Benchmark for rock-salt EuO

C12
- calculated, PBE+D3: 45 GPa
- calculated, PBE: 46.24 GPa
- calculated, B3LYP: 47.1 GPa
- calculated, BLYP: 45.8 GPa
- calculated, revPBE: 44.5 GPa
- calculated, LDA: 53.5 GPa
- calculated, rVV10: 50.2 GPa
- calculated, PBEsol: 49 GPa
- calculated, LAK: 62.2 GPa
- calculated, optB88-vdW: 47.9 GPa
- calculated, r2SCAN: 48.9 GPa
- calculated, optB86b-vdW: 47.4 GPa
- calculated, PBE0: 46.7 GPa
- calculated, HSE06: 45.7 GPa
- expt.: 42.5 GPa (78 K)
- expt.: 42 GPa (ultrasonic velocity)

C11
- calculated, LDA: 276 GPa
- calculated, PBE0: 188 GPa
- calculated, optB86b-vdW: 230 GPa
- calculated, r2SCAN0: 204 GPa
- calculated, HSE06: 186 GPa
- calculated, rVV10: 218 GPa
- calculated, revPBE: 174 GPa
- calculated, r2SCANh: 208 GPa
- calculated, B3LYP: 173 GPa
- calculated, PBE+D3: 222 GPa
- calculated, r2SCAN: 217 GPa
- calculated, PBEsol: 239 GPa
- calculated, HSEsol: 208 GPa
- calculated, PBE: 196 GPa
- expt.: 192 GPa (78 K)
- expt.: 190 GPa (ultrasonic velocity)

Debye temperature
- calculated, PBE: 351 K
- calculated, PBE0: 352 K
- calculated, r2SCAN: 358 K
- calculated, PBEsol: 370 K
- calculated, HSE06: 351 K
- calculated, B3LYP: 346 K
- calculated, AM05: 367 K
- calculated, r2SCAN+D4: 361 K
- calculated, vdW-DF-cx: 366 K
- calculated, rev-vdW-DF2: 362 K
- calculated, r2SCAN+D3: 362 K
- calculated, BLYP: 341 K
- calculated, PBE+D3: 361 K
- calculated, MACE-MPA-0 (machine-learned potential): 350.7 K
- expt.: 350 K
- expt.: 353 K

Net moment
- calculated, PBE+D4+U: 3.5 μB/atom
- calculated, B3LYP: 3.5 μB/atom
- calculated, vdW-DF3-opt2: 3.45 μB/atom
- calculated, PBEsol: 3.45 μB/atom
- calculated, PBE+D3: 3.47 μB/atom
- calculated, r2SCAN: 3.49 μB/atom
- calculated, HSE06: 3.5 μB/atom
- calculated, PBE: 3.475 μB/atom
- calculated, PBE0: 3.5 μB/atom
- calculated, revPBE: 3.495 μB/atom
- calculated, RPBE: 3.5 μB/atom
- calculated, r2SCAN+D4: 3.49 μB/atom
- calculated, rVV10: 3.455 μB/atom
- calculated, LDA: 3.449 μB/atom
- expt.: 3.5 μB (saturation moment per atom, NaCl type, 0 K)
- expt.: 3.4 μB (saturation moment per atom, ground state)
- expt.: 3.45 μB (saturation moment per atom)

Bulk modulus
- calculated, vdW-DF-cx: 110 GPa
- calculated, PBEsol: 112 GPa
- calculated, r2SCAN: 105 GPa
- calculated, HSE06: 92.6 GPa
- calculated, LDA: 128 GPa
- calculated, RPBE: 85.8 GPa
- calculated, revPBE+D3: 99.9 GPa
- calculated, rVV10: 106 GPa
- calculated, r2SCAN+D3: 109 GPa
- calculated, PBE0: 93.9 GPa
- calculated, PBE: 96.5 GPa
- calculated, r2SCANh: 101 GPa
- calculated, vdW-DF3-opt2: 109 GPa
- calculated, BLYP: 87.8 GPa
- expt.: 110 GPa
- expt.: 97 GPa (halite, isothermal)
- expt.: 92 GPa